We ran r²SCAN on C14 Os2Sc and found that its density-of-states ratio g(E_F)/⟨g(E)⟩ (average taken on the fuller side) is 1.06 and its average density of states on the fuller side is 0.83 per eV per atom.
We ran LDA (VWN) on O3-NaCoO2 (R-3m) (+1% biaxial strain in the (0001) plane) and found that its calculated smallest direct gap is 0.800 eV.
We ran r2SCAN+rVV10 on FeN3O3Cl (P6_3mc) and found that its lattice energy U_L is 94.0 kJ mol⁻¹.
We ran r²SCAN on SrSb2O8C2 (Ccc2) and found that its net magnetization is 0.0 μB per atom.
When alpha-Sn (Fd-3m) (at 1.5 GPa) is calculated with r2SCAN+rVV10, the mean atomic volume is 34 Å3/atom. Measurements on Sn (Fd-3m) at ambient pressure find a volume of 34.19 Å³/atom (diffraction).
When V2CsF6 (Imma) is calculated with a test of r2SCAN+U's magnetic order (no splitting calculated), the mean AM spin splitting at the HSE06 level is 0.000 eV.
When PdNiRb2F6 (P4/mmm) is calculated with r2SCAN+U, the calculated min. direct gap is 1.88 eV.
We ran PBEsol on Sc2In (P63/mmc) and found that its lowest Γ-point phonon frequency excluding acoustic modes (imaginary reported as negative) is 68.73 cm-1, its phonon contribution to the basal-plane electrical resistivity at 300 K is 109.8 μΩ-cm, its ρ_c (phonon-limited, 300 K) is 36.54 μΩ-cm, its EPC constant λ is 0.380 and its conduction-electron mean free path at 300 K is 2.447 nm.
When an atomically thin sheet of VTe2 (vanadium ditelluride) is calculated with WC, the largest on-site spin moment is 0.995 μ_B.
We ran r2SCAN+rVV10 on In2Li2SiSe4 (Ibam) and found that its calculated density is 4.37 g cm⁻³, its E_compound − E_competing phases is 152 meV per atom and its atomisation energy per atom is 3.45 eV atom⁻¹.
When ScKTe2 (P3m1) is calculated with r2SCAN+rVV10, the calculated density is 4.00 g cm⁻³, the E_compound − E_competing phases is 121 meV per atom and the atomisation energy per atom is 3.90 eV atom⁻¹.
When VRb2OCl4 (P4mm) is calculated with r2SCAN+U, the calculated density is 2.78 g cm⁻³ and the E_compound − E_competing phases is -37 meV per atom.
When LiBeGe2P (P3m1) is calculated with r²SCAN, the calculated density is 3.92 g cm⁻³, the E_compound − E_competing phases is 138 meV per atom and the atomisation energy per atom is 3.57 eV atom⁻¹.
We ran r2SCAN+rVV10 on Hg2InSe3I (P1) and found that its calculated min. direct gap is 1.02 eV.
We ran HSE06 on CsB2F7 (Cm) and found that its net magnetization is 0.0 μB per atom.
When LuNaSe2 (P6_3/mmc) is calculated with r²SCAN, the calculated density is 5.86 g cm⁻³, the E_compound − E_competing phases is 51 meV per atom and the atomisation energy per atom is 4.50 eV atom⁻¹.
We ran vdW-DF on Cd2SSe (R3m) (+1.5% biaxial strain in the (0001) plane) and found that its harmonic average of the effective mass of holes over crystal directions is 0.241 m_e, its total energy per atom referenced to zero strain is 3.085 meV per atom and its mean in-plane normal stress in the tension-positive convention is 1.096 GPa.
When AlIn3N4 (R-3m) is calculated with PBEsol (remark: without LO-TO splitting), the highest Γ-point phonon frequency is 605 cm-1.
We ran r²SCAN on HfAgTlTe3 (Cmcm) and found that its mean atomic volume is 30 Å3/atom.
We ran PW91 on Os3LuB2 (P6/mmm) and found that its calculated band gap E_g is 0.0 eV. In experiments on it, the band gap is 0 eV (CaCu5 type, a metal, no gap).
We ran r2SCAN+rVV10 on Ag3TeI (Pmmn) and found that its mean atomic volume is 31 Å3/atom.
When TaGe (F-43m) is calculated with RPBE (remark: without LO-TO splitting), the highest Γ-point phonon frequency is 228 cm-1.
We ran PBEsol on HSE06 bands + SOC on half-Heusler HfPtGe (F-43m) and found that its mean mobility of electrons over crystal directions at 300 K is 67.03 cm² V⁻¹ s⁻¹, its μ_e along the stress axis at 300 K is 67.03 cm² V⁻¹ s⁻¹, its average electron mobility perpendicular to the stress at 300 K is 67.03 cm² V⁻¹ s⁻¹, its μ_h (300 K, directional average) is 194.2 cm² V⁻¹ s⁻¹, its hole mobility parallel to the applied stress at 300 K is 194.2 cm² V⁻¹ s⁻¹ and its mean transverse hole mobility μ_h (⊥ loading axis, T = 300 K) is 194.2 cm² V⁻¹ s⁻¹.
When GaAlCl4 (gallium(I) tetrachloroaluminate) (I4_1/a) is calculated with HSE06, the calculated min. direct gap is 5.33 eV.
We ran PBE on Cu5LuS4 (P2/m) (no spin) and found that its calculated density is 6.09 g cm⁻³ and its atomisation energy per atom is 3.99 eV atom⁻¹. As measured, Cu5LuS4 (hexagonal Cu5RTe4 type) has a density of 5.77 g/cm³ (direct density measurement).
We ran PET-OMat-S (machine-learned potential) on Ni2Pd (Immm) and found that its mean atomic volume is 12 Å3/atom.
We ran r2SCAN+rVV10 with independent particles and HSE06's gap, at long wavelengths on RbTaO2Cl2 (P4/mmm) (gap: HSE06, wavelength: 589, thickness: 500) and found that its static refractive index in the independent-particle approximation is 1.91 and its independent-particle birefringence Δn in the long-wavelength limit is 0.087.
We ran PBEsol on rhombohedral germanium telluride and found that its elastic stiffness c33 is 56.82 GPa, its elastic stiffness c44 is 41.53 GPa, its Voigt-Reuss-Hill Poisson ratio ν_VRH is 0.198, its polycrystalline longitudinal elastic wave velocity v_l is 3.740 km/s, its shear sound speed (polycrystalline) is 2.296 km/s and its θ_D from elastic constants is 254.2 K. When it is measured, the Poisson's ratio is 0.27 (resonant ultrasound spectroscopy at room temperature), the longitudinal speed of sound is 3437 m/s, the transverse speed of sound is 1.8 km/s (polycrystal, resonant ultrasound spectroscopy) and the Debye temperature is 166 K (calorimetric, low-temperature limit).
We ran PBE on LiPt7 (Fm-3m) (on the lattice of Pt7Cu) and found that its mean density of states in a window of roughly ±0.2 eV centred on E_F is 1.155 states/eV per atom.
When Sc3BeC4 (Immm) is calculated with PBEsol, the enthalpy of formation is -0.5 eV atom⁻¹.
We ran HSE06 on AgLiTe (P6_3mc) and found that its calculated band gap E_g is 1.2 eV.
We ran GW (G0W0 from PBE) on thallium indium disulfide-III and found that its calculated smallest direct gap is 1.778 eV. As measured, TlInS2 (layered, C2/c) has a smallest direct gap of 2.58 eV (10 K, absorption and reflection spectroscopy).